Simulation summary

According to PBE, gamma-VH2 has an atomic volume of 6.2 Å^3/atom. In experiments on it, the volume is 6.49 Å³/atom (diffraction). At the MACE-MPA-0 (machine-learned potential) level, C2 Ti1 V1 (space group P4/mmm) shows an atomic volume of 9.5 Å^3/atom.